DFT results

crystal & space group & case & functional & remark & result & experiment \\
\hline
calcium yttrium zirconium oxide CaY$_{2}$ZrO$_{6}$ & R3, rhombohedral & calcium-on-yttrium antisite, Wyckoff site 3a, x = 0, y = 0, z = 0.72 & r2SCAN with HSE06 band edges & - & PL band width W(300 K) for electron capture by the 0 state 0.63 eV & - \\
MnFeAl intermetallic & P6$_{3}$/mmc, hexagonal & - & r2SCAN+rVV10 & - & E$_{form}$ -0.2 eV/atom & - \\
cesium magnesium lead chloride Cs$_{2}$MgPbCl$_{6}$ & Fm-3m, cubic & - & DFT-PBEsol & without LO-TO splitting & highest-frequency Γ mode without LO–TO splitting 277 cm^-1 & - \\
Ca2CuP2 & C2/m & - & DFT-r2SCAN & - & elastic constant C$_{46}$ -8.1 GPa & - \\
trigonal Ho$_{2}$O$_{2}$Se (01-11)/cubic boron nitride (110) stack & - & - & r2SCAN+rVV10 & - & work of separation 0.94 J/m2; shortest film–substrate distance 1.48 Å; interface dipole potential step ΔV -1.04 eV & - \\
InGaZnO4 & P2/m & vacancy of In next to interstitial H, an ordered alloy & DFT-HSE06 & the host may rearrange around v_In–H_i(+1) & magnetic moment (q = +1) 1 μ_B & - \\
TiZn6Al & Cmmm & - & DFT-r2SCAN & - & unscreened Drude plasma energy 4.33 eV; lowest principal unscreened plasma frequency 4.06 eV; lowest bulk plasmon energy 13.94 eV; −Re(ε)/Im(ε) at a wavelength of 633 nm 0.08; solar absorptance α$_{s}$ (opaque) 37 %; daylight transmission at 10 nm thickness 13 % & - \\
Mg3ZnGa4 & P-1 & neutral O interstitial, 32-atom cell & DFT-HSE06 & - & mean density of states in a window of roughly ±0.4 eV centred on E$_{F}$ 0.282 states/eV per atom & - \\
PdZnIn intermetallic & Cmcm, orthorhombic & - & DFT-r2SCAN & - & shear modulus of elasticity 39 GPa; Young's modulus E 105 GPa & - \\
RhPtZn$_{2}$ intermetallic & Fm-3m, cubic & - & DFT-r2SCAN & - & electronic density of states at the Fermi level N(E$_{F}$) 0.30 per eV per atom & - \\
indium uranium tin bromide In$_{2}$USnBr$_{8}$ & P-1, triclinic & - & r2SCAN+U & - & EFG tensor eigenvalue V$_{zz}$ for In 6.25 ×10²¹ V/m²; electric field gradient asymmetry η at the indium nucleus 0.71; absolute value of eQV_zz/h at the indium nucleus 117 MHz; max. NQR freq. (In) 18.6 MHz; EFG tensor eigenvalue V$_{zz}$ for Sn -7.87 ×10²¹ V/m²; electric field gradient asymmetry η at the tin nucleus 0.40 & - \\
MgInGa$_{2}$ intermetallic & Cmcm, orthorhombic & - & DFT-r2SCAN & - & mean atoms-in-molecules (AIM) basin volume for Mg 7.8 Å^3; mean atoms-in-molecules (AIM) basin volume for In 24.4 Å^3; mean atoms-in-molecules (AIM) basin volume for Ga 25.9 Å^3 & - \\
Pm-3m RbCaF3(110) on P42/nmc ZrO2(100) & - & - & r2SCAN+rVV10 & - & work of separation 1.58 J/m2; shortest film–substrate distance 2.09 Å; interface dipole potential step ΔV -0.268 eV & - \\
HgCuSI & Pna2$_{1}$, orthorhombic & - & r2SCAN+SOC & - & valence-band spin splitting Δ$_{v}$ 0.00 meV; valence-band spin-splitting coefficient α 0.07 eV Å; conduction band spin-splitting energy 0.00 meV & - \\
ordered Hf$_{0.5}$Zr$_{0.5}$O$_{2}$ & Pc, monoclinic & substitutional lanthanum on the zirconium site paired with substitutional nitrogen on the oxygen site, atomically ordered alloy & DFT-HSE06 & La_Zr–N_O(+4) has rearranged away from the named sites; La_Zr–N_O(+4) may not be converged & magnetic moment (q = +4) 0 μ_B & - \\
V13Mn3 & Amm2 & - & DFT-r2SCAN & - & computed band-gap energy 0.0 eV & - \\
BeCN$_{2}$ & I-42d, tetragonal & (001)-plane biaxial strain: -0.75% & HSE06+BSE & - & E$_{B}$ of the lowest-lying direct exciton 1.037 eV; E$_{opt}$ (first bright exciton) 5.022 eV; refractive index at 589 nm including excitonic effects 1.989 & - \\
Ir7Rh & Fm-3m & neutral Ir vacancy (next to 12 Ir), 32-atom cell & DFT (LDA) & - & mean density of states in a window of roughly ±0.4 eV centred on E$_{F}$ 1.031 states/eV per atom & - \\
Cs3Pr2Se6Sm & C2/m & - & DFT-HSE06 & 4f levels left out & computed smallest direct gap 2.94 eV & - \\
strontium manganese tantalum oxide Sr$_{3}$Mn$_{2}$TaO$_{9}$ & P-3m1, trigonal & - & DFT-HSE06 & - & computed smallest direct gap 1.71 eV; computed band gap including spin-orbit coupling 1.69 eV & - \\
platinum tin sulfide PtSnS$_{4}$ & C2/m, monoclinic & T = 300 K & r2SCAN+rVV10 & - & κ-weighted median phonon group velocity for transport along the least conductive direction 1.4 km/s; median lifetime of heat-carrying phonons along the direction of lowest thermal conductivity 100 ps & - \\
La-ended lanthanum oxyorthosilicate (010) (X1 oxyorthosilicate structure) covered by iridium (001) & - & - & r2SCAN+rVV10 & this method failed a lab check: a work of adhesion's change between two substrates & work of separation 1.30 J/m2; work of adhesion (lesser of the work of separation and twice the metal surface energy) 1.30 J/m2; contact angle θ 129 degrees & - \\
manganese iron antimonide MnFeSb & F-43m, cubic & - & DFT-r2SCAN & - & shortest Fe–Sb bond length 2.60 Å; shortest Mn–Fe bond length 2.60 Å & - \\
Al2Ga2PAs3 & F-43m & - & revTPSS & doubtful: it includes the strain energy of another functional's geometry & E$_{form}$ -0.4 eV/atom & - \\
Mg$_{2}$Pt$_{2}$Sn intermetallic & Immm, orthorhombic & - & DFT-r2SCAN & - & EFG tensor eigenvalue V$_{zz}$ for Mg -0.92 ×10²¹ V/m²; electric field gradient asymmetry η at the magnesium nucleus 0.73; absolute value of eQV_zz/h at the magnesium nucleus 4.41 MHz; max. NQR freq. (Mg) 1.22 MHz; EFG tensor eigenvalue V$_{zz}$ for Sn 30.7 ×10²¹ V/m²; electric field gradient asymmetry η at the tin nucleus 0.55 & - \\
Li2Sn2S3 & C2/m & - & DFT-r2SCAN & - & convex hull distance ΔE$_{hull}$ 39 meV/atom; cohesive energy 3.54 eV/atom; calculated density 3.76 g/cc; spin-orbit-corrected formation energy per atom -0.881 eV/atom & - \\
C$_{6}$H$_{8}$O$_{2}$ & C2/c, monoclinic & - & PET-OMat-S+D3(BJ) (machine-learned potential) & without LO-TO splitting & highest-frequency Γ mode without LO–TO splitting 3110 cm^-1 & - \\
Sc2GeSiO7 & C2/m & random alloy & DFT-HSE06 & - & computed band-gap energy 6.4 eV & - \\
Zr$_{3}$AgGa$_{3}$ intermetallic & C2/m, monoclinic & - & DFT-r2SCAN & - & elastic constant C$_{46}$ 2.8 GPa & - \\
VNi$_{3}$Te$_{2}$Se$_{2}$ & Cmm2, orthorhombic & - & DFT-r2SCAN & - & Bader partial charge averaged over Ni sites 0.19 e; Bader partial charge averaged over V sites 1.21 e; Bader partial charge averaged over Te sites -0.27 e; Bader partial charge averaged over Se sites -0.61 e & - \\
ordered Cd$_{0.8}$Mg$_{0.2}$S$_{0.8}$Se$_{0.2}$ & R3m, rhombohedral & - & DFT-PBEsol & doubtful & one-third of the trace of the high-frequency dielectric tensor 6.159; mean long-wavelength refractive index 2.482 & - \\
α-PtO2 & P-3m1 & - & DFT-HSE06 & - & computed band-gap energy 2.9 eV & PtO2 (P-3m1): band gap = 1.8 eV (nanostructure, quoted from Jin et al.) \\